{"formula": "rhombohedral La4Se8SrY3", "sg": "R-3m", "xc": "r2SCAN+rVV10", "K0 [GPa]": 75}
{"formula": "Pt", "sg": "Fm-3m", "xc": "PET-MAD, Reuss's bound at 300 K, on a structure that the potential relaxed and DFT didn't", "K0 [GPa]": 206, "lab value": "bulk modulus = 288.4 GPa (extrapolated to 0 K)"}
{"formula": "rhombohedral ordered InP0.2As0.2Sb0.6", "sg": "R3m", "xc": "GGA-PBEsol", "K0 [GPa]": 48}
{"formula": "rhombohedral Ni4Sc3Zr", "sg": "R-3m", "xc": "r²SCAN", "K0 [GPa]": 124}